Calculated properties

Crystal; Space group; experiment; Theory; Remark; Result
intermetallic Fe2CoPt; #123; -; r2SCAN meta-GGA; -; "maximum magnetic moment on an individual atom 3.19 μ_B; volume magnetization μ_0M 0.00 T; Fermi-level spin polarization magnitude 0.00 %; magnetic energy difference ΔE = E_other − E_FM (lowest-energy other order) -4 meV per magnetic atom"
TiMo(PO4)3; #148; -; r2SCAN meta-GGA; the magnetic order is undecided; "maximum magnetic moment on an individual atom 0.53 μ_B; volume magnetization μ_0M 0.05 T; magnetic energy difference ΔE = E_other − E_FM (lowest-energy other order) 1 meV per magnetic atom"
ZnMoB4C16N16; #164; -; r²SCAN+rVV10; the magnetic order is undecided; "maximum magnetic moment on an individual atom 1.00 μ_B; volume magnetization μ_0M 0.04 T; magnetic energy difference ΔE = E_other − E_FM (lowest-energy other order) 0.0 meV per magnetic atom"
intermetallic FeCo2Ni; #123; -; r2SCAN meta-GGA; -; "maximum magnetic moment on an individual atom 2.98 μ_B; volume magnetization μ_0M 1.89 T; Fermi-level spin polarization magnitude 64 %; magnetic energy difference ΔE = E_other − E_FM (lowest-energy other order) 160 meV per magnetic atom"
SrCr2O4; Pmmn; -; r2SCAN meta-GGA; -; "maximum magnetic moment on an individual atom 2.38 μ_B; volume magnetization μ_0M 0.00 T; magnetic energy difference ΔE = E_other − E_FM (lowest-energy other order) -46 meV per magnetic atom"
indium molybdenum fluoride InMoF6; #148; -; r2SCAN meta-GGA; the magnetic order is undecided; "maximum magnetic moment on an individual atom 1.73 μ_B; volume magnetization μ_0M 0.30 T; magnetic energy difference ΔE = E_other − E_FM (lowest-energy other order) 0.0 meV per magnetic atom"
intermetallic Co4Sn5; #69; -; r2SCAN meta-GGA; -; "maximum magnetic moment on an individual atom 1.21 μ_B; volume magnetization μ_0M 0.00 T; Fermi-level spin polarization magnitude 0.00 %; magnetic energy difference ΔE = E_other − E_FM (lowest-energy other order) -27 meV per magnetic atom"
Gd4VO4Se4; #12; -; r2SCAN meta-GGA; the magnetic order is undecided; "maximum magnetic moment on an individual atom 6.85 μ_B; volume magnetization μ_0M 0.05 T; magnetic energy difference ΔE = E_other − E_FM (lowest-energy other order) -3 meV per magnetic atom"
niobium sulfide Nb5S8; #149; -; r²SCAN+rVV10; the magnetic order is undecided; "maximum magnetic moment on an individual atom 1.07 μ_B; volume magnetization μ_0M 0.02 T; Fermi-level spin polarization magnitude 27 %; magnetic energy difference ΔE = E_other − E_FM (lowest-energy other order) -6 meV per magnetic atom"
ordered Fe2Ge0.5Si0.5; #129; -; r2SCAN meta-GGA; the magnetic order is undecided; "maximum magnetic moment on an individual atom 2.75 μ_B; volume magnetization μ_0M 1.51 T; Fermi-level spin polarization magnitude 46 %; magnetic energy difference ΔE = E_other − E_FM (lowest-energy other order) 0.0 meV per magnetic atom"
bismuth manganese titanium oxide BiMnTiO5; #55; -; r²SCAN+U; -; "maximum magnetic moment on an individual atom 3.31 μ_B; volume magnetization μ_0M 0.00 T; magnetic energy difference ΔE = E_other − E_FM (lowest-energy other order) -36.6 meV per magnetic atom"
calcium nickel scandium oxide CaNiScO4; #7; -; r²SCAN+U; -; "maximum magnetic moment on an individual atom 1.65 μ_B; volume magnetization μ_0M 0.15 T; magnetic energy difference ΔE = E_other − E_FM (lowest-energy other order) 3 meV per magnetic atom"
intermetallic Nb2CoAl3; #53; -; r2SCAN meta-GGA; -; "maximum magnetic moment on an individual atom 0.96 μ_B; volume magnetization μ_0M 0.00 T; Fermi-level spin polarization magnitude 0.00 %; magnetic energy difference ΔE = E_other − E_FM (lowest-energy other order) -10 meV per magnetic atom"
GdAsO3; #62; -; r2SCAN meta-GGA; the magnetic order is undecided; "maximum magnetic moment on an individual atom 6.87 μ_B; volume magnetization μ_0M 0.00 T; magnetic energy difference ΔE = E_other − E_FM (lowest-energy other order) 0.0 meV per magnetic atom"
calcium zirconium arsenide Ca3Zr4As3; #129; -; r2SCAN meta-GGA; the magnetic order is undecided; "maximum magnetic moment on an individual atom 0.06 μ_B; volume magnetization μ_0M 0.00 T; Fermi-level spin polarization magnitude 0.00 %; magnetic energy difference ΔE = E_other − E_FM (lowest-energy other order) 0.0 meV per magnetic atom"
Tc2SBr2Cl4; C2/m; -; r²SCAN+rVV10; -; "maximum magnetic moment on an individual atom 1.28 μ_B; volume magnetization μ_0M 0.00 T; Fermi-level spin polarization magnitude 0.00 %; magnetic energy difference ΔE = E_other − E_FM (lowest-energy other order) -124 meV per magnetic atom"
dysprosium manganese boride DyMnB4; #55; -; r2SCAN meta-GGA; 4f moments left out; "maximum magnetic moment on an individual atom 2.20 μ_B; volume magnetization μ_0M 0.00 T; Fermi-level spin polarization magnitude 0.00 %; magnetic energy difference ΔE = E_other − E_FM (lowest-energy other order) -17 meV per magnetic atom"
chromium diboride (CrB2); #166; CrB2 (P6/mmm): ordered moment = 0.5 μB (for Cr, in a cycloidal order, by neutron scattering, on a very thin sample); r2SCAN meta-GGA; the magnetic order is undecided; "maximum magnetic moment on an individual atom 0.31 μ_B; volume magnetization μ_0M 0.00 T; Fermi-level spin polarization magnitude 0.00 %; magnetic energy difference ΔE = E_other − E_FM (lowest-energy other order) -2 meV per magnetic atom"
Fe3O3(AsO4); R3m; -; r2SCAN meta-GGA; -; "maximum magnetic moment on an individual atom 3.72 μ_B; volume magnetization μ_0M 0.00 T; magnetic energy difference ΔE = E_other − E_FM (lowest-energy other order) -228 meV per magnetic atom"
FeNiSi; Pnma; -; r2SCAN meta-GGA; -; "maximum magnetic moment on an individual atom 2.32 μ_B; volume magnetization μ_0M 0.00 T; Fermi-level spin polarization magnitude 0.00 %; magnetic energy difference ΔE = E_other − E_FM (lowest-energy other order) -18 meV per magnetic atom"
intermetallic FeCo2Zn; #225; -; r2SCAN meta-GGA; -; "maximum magnetic moment on an individual atom 2.89 μ_B; volume magnetization μ_0M 1.42 T; Fermi-level spin polarization magnitude 65 %; magnetic energy difference ΔE = E_other − E_FM (lowest-energy other order) 106 meV per magnetic atom"
barium iron molybdenum oxide Ba3FeMo2O9; #99; -; r2SCAN meta-GGA; -; "maximum magnetic moment on an individual atom 3.70 μ_B; volume magnetization μ_0M 0.00 T; Fermi-level spin polarization magnitude 0.00 %; magnetic energy difference ΔE = E_other − E_FM (lowest-energy other order) -79.9 meV per magnetic atom"
intermetallic BaTa5Ni3; #166; -; r2SCAN meta-GGA; the magnetic order is undecided; "maximum magnetic moment on an individual atom 0.19 μ_B; volume magnetization μ_0M 0.05 T; Fermi-level spin polarization magnitude 17 %; magnetic energy difference ΔE = E_other − E_FM (lowest-energy other order) 0.0 meV per magnetic atom"
scandium aluminum oxide Sc3AlO2; #194; -; r2SCAN meta-GGA; the magnetic order is undecided; "maximum magnetic moment on an individual atom 0.12 μ_B; volume magnetization μ_0M 0.07 T; Fermi-level spin polarization magnitude 6 %; magnetic energy difference ΔE = E_other − E_FM (lowest-energy other order) 0.0 meV per magnetic atom"